First-principles data

F<sub>5</sub>Li<sub>3</sub>Mn [Cc] by PBE => largest atom-resolved magnetic moment 4.06 μB, magnetization 0.00 T, ferromagnetic stabilization energy relative to the lowest competing magnetic order -3 meV per magnetic atom
GaAl2N3 [I-4m2] by HSE06@PBE => calculated lowest direct bandgap 4.564 eV; vs expt.: GaAl2N3 (alloy, P63mc): band gap 4.87 eV (film, optical transmittance and reflectance)
GaSb with 10^18.5 germanium dopant atoms per cubic centimetre, synthesized at 700 °C with the anion share set to 0 by VASP (PBEsol) => base-10 logarithm of the hole concentration per cm³ 19.74, acceptor level E<sub>A</sub> 0.0103 eV, chemical potential excess over saturation -0.805 eV
AgCd<sub>2</sub>F<sub>6</sub>Nb [P-31m] by r2SCAN => minimum plasma energy over polarizations 0.11 eV, planar-surface α<sub>s</sub> 38 %, quasi-static Q<sub>LSPR</sub> (−ε<sub>1</sub>/ε<sub>2</sub>) at 633 nm 2.68, spectral reflectance at 633 nm 63 %, visible light transmittance of a film 10 nm thick 90 %
ε-titanium hydride, at a pressure of 7.5 GPa by LDA (VWN) => DOS near E<sub>F</sub> (about ±0.2 eV) 0.324 states/eV per atom, average band velocity magnitude at E<sub>F</sub> 2.812 10⁵ m/s, Drude plasma energy ħω_p averaged over directions 3.349 eV, Drude plasma frequency for light polarized in the basal plane 3.257 eV, bare c-axis plasma frequency ω<sub>p</sub>,c 3.524 eV, direction-averaged ρλ 14.90 10⁻¹⁶ Ω m²
B19 WIr [Pmma] by PBEsol => calculated VBM–CBM gap 0.00 eV
zirconium diselenide (ZrSe<sub>2</sub>) [Fd-3m] by r2SCAN => calculated density 5.17 g cm⁻³, energy above the lowest-energy combination of other phases 9 meV atom⁻¹, cohesive energy 5.15 eV per atom; vs expt.: ZrSe2 (P-3m1): density 5.47 g/cm³, cohesive energy 5.09 eV per atom (heats of formation)
Cl<sub>6</sub>Cu<sub>2</sub>Re [R-3] by r2SCAN+rVV10 => largest atom-resolved magnetic moment 1.70 μB, magnetization 0.00 T, ferromagnetic stabilization energy relative to the lowest competing magnetic order -25 meV per magnetic atom
AlCsO<sub>4</sub>Si [P6<sub>3</sub>] by r2SCAN => hole self-trapping energy 0.56 eV, depth of the hole polaron level 1.71 eV
pekovite (B<sub>2</sub>O<sub>8</sub>Si<sub>2</sub>Sr) by r2SCAN+rVV10 => enthalpy of formation -3.04 eV per atom
MnNi<sub>4</sub>PdPt<sub>2</sub> [Pmm2] by PET-OMat-S (machine-learned potential) => wavenumber of the lowest-lying optical phonon at the Brillouin zone centre (negative if imaginary) 88.76 cm^-1
fluorite-type rhodium dihydride by PBEsol => ω<sub>ln</sub> 29.5 meV, product λ⟨ω²⟩ of EPC constant and mean square phonon frequency 1529 meV²
C<sub>3</sub>Hf<sub>2</sub>Zr [P-3m1] by PBEsol => DOS near E<sub>F</sub> (about ±0.2 eV) 0.144 states/eV per atom, Drude plasma energy ħω_p averaged over directions 3.406 eV, Drude plasma frequency for light polarized in the basal plane 3.400 eV, bare c-axis plasma frequency ω<sub>p</sub>,c 3.419 eV, direction-averaged ρλ 28.56 10⁻¹⁶ Ω m², (ρλ)_ab 28.86 10⁻¹⁶ Ω m²
yttrium fluorosulfide (YSF) [P6<sub>3</sub>/mmc] by r2SCAN => enthalpy of formation -3.31 eV per atom
FeLi<sub>4</sub>Pt<sub>5</sub> [P-6m2] by r2SCAN => calculated density 12.79 g cm⁻³, energy above the lowest-energy combination of other phases 55 meV atom⁻¹, cohesive energy 4.46 eV per atom, density of states at the Fermi level 0.38 per eV per atom
Ba3P4 [Cc], neutral Ba vacancy (site 2 of 2), 28-atom cell by PBE+D3(BJ) (remark: doubtful: the moment doesn't fit the electron count, so bands are partly filled on this k-mesh) => calculated largest gap near E<sub>F</sub> 0.492 eV, calculated HOMO-LUMO gap 0.000 eV
C<sub>2</sub>SiZr [P3m1] by PBEsol (remark: doubtful) => average ε<sub>∞</sub> 15.42, lattice thermal conductivity (κ<sub>xx</sub> + κ<sub>yy</sub> + κ<sub>zz</sub>)/3 at room temperature 35.36 W m-1 K-1, lattice thermal conductivity perpendicular to the c axis at room temperature 42.92 W m-1 K-1, phonon thermal conductivity along the c-axis at room temperature 20.25 W m-1 K-1, orientation-averaged phonon thermal conductivity at room temperature for isotopically pure material 37.36 W m-1 K-1, n<sub>∞</sub> (orientational average) 3.926
Ca4AsCl5 [R-3m] by HSE06 => calculated VBM–CBM gap 3.12 eV
GaAlSb2 [P-4m2], +1.5% biaxial strain in the (001) plane by PBEsol => strain energy per atom 3.138 meV atom⁻¹, half-trace of the in-plane stress tensor (compression negative) 1.174 GPa
calcium magnesium nitride (CaMg<sub>2</sub>N<sub>2</sub>) [P-3m1] by AFQMC on cohesion (with the RPA's size correction) => AFQMC cohesive energy 3.89 eV per atom, correlation share of E<sub>coh</sub> 45 %
PPtZr [P-6m2] by PBE => calculated density 10.25 g cm⁻³, energy above the lowest-energy combination of other phases 67 meV atom⁻¹, cohesive energy 6.19 eV per atom, density of states at the Fermi level 0.60 per eV per atom
BeGaF5 [C2/c] by r2SCAN+rVV10 => calculated density 3.51 g cm⁻³, energy above the lowest-energy combination of other phases 17 meV atom⁻¹, cohesive energy 4.80 eV per atom
zirconia (ZrO<sub>2</sub>) [P4<sub>2</sub>/nmc] by LDA => mean atomic volume 10.8 Å³ per atom; vs expt.: volume 11.16 Å³/atom (diffraction)
C<sub>6</sub>Ca [Pm-3m] by MACE-MPA-0 (machine-learned potential) => enthalpy of formation 1.33 eV per atom
Nb3W2C2N3 [P3m1] by PBE => DOS near E<sub>F</sub> (about ±0.4 eV) 0.166 states/eV per atom
NaCl-type sodium bromide, at a pressure of 6 GPa by PBE => C<sub>44</sub> 10.38 GPa, Poisson's ratio (Voigt–Reuss–Hill average) 0.321, longitudinal wave velocity of the polycrystalline aggregate 4.278 km/s, transverse sound velocity v<sub>t</sub> of the polycrystalline aggregate 2.198 km/s, Debye temperature Θ<sub>D</sub> from the average sound velocity 259.0 K; vs expt.: NaBr (NaCl structure, Fm-3m) at ambient pressure: C44 9.9 GPa (single crystal, 298 K, adiabatic, ultrasonic), Debye temperature 224 K (from elastic constants, near 0 K); NaBr (rock salt, Fm-3m) at ambient pressure: Poisson's ratio 0.264 (295 K, Hill average of single-crystal constants, ultrasonic pulse), longitudinal speed of sound 3.33 km/s (300 K, Hill average of single-crystal elastic constants, ultrasonic pulse), transverse speed of sound 1.912 km/s (300 K, Hill average of single-crystal elastic constants, ultrasonic pulse)
MgO2 [Pa-3], compare: mixture by PBE => V<sub>atom</sub> (PBE) 9.78 Å³ per atom, GGA-PBE formation energy E<sub>form</sub> -1.676 eV per atom; vs expt.: formation enthalpy -622 kJ/mol, or -2.15 eV/atom (298 K)
FeNi<sub>2</sub>S<sub>4</sub> [Fd-3m] by r2SCAN => calculated density 4.47 g cm⁻³, energy above the lowest-energy combination of other phases -16 meV atom⁻¹, cohesive energy 4.20 eV per atom, density of states at the Fermi level 0.45 per eV per atom; vs expt.: density 4.725 g/cm³ (violarite, spinel type, 298 K, X-ray diffraction)
Be<sub>2</sub>GeNa<sub>2</sub>Se [Pmm2] by r2SCAN+rVV10 => enthalpy of formation -0.34 eV per atom
ordered NbZr<sub>0.5</sub>Ti<sub>0.5</sub>N<sub>2</sub> [P4mm] by WC => DOS near E<sub>F</sub> (about ±0.2 eV) 0.431 states/eV per atom
AuIBr [P-1] by optB86b-vdW => calculated density 7.32 g cm⁻³, energy above the lowest-energy combination of other phases 8 meV atom⁻¹, density of states at the Fermi level 0.11 per eV per atom
c-boron phosphide by r2SCAN => ion-clamped dielectric constant 8.74, min ω<sub>opt</sub>(Γ) 819 cm^-1, highest Γ-point phonon frequency including LO–TO splitting 823 cm^-1, 1/ε<sub>∞</sub> − 1/ε_0 0.0011; vs expt.: electronic permittivity 8.6 (zincblende)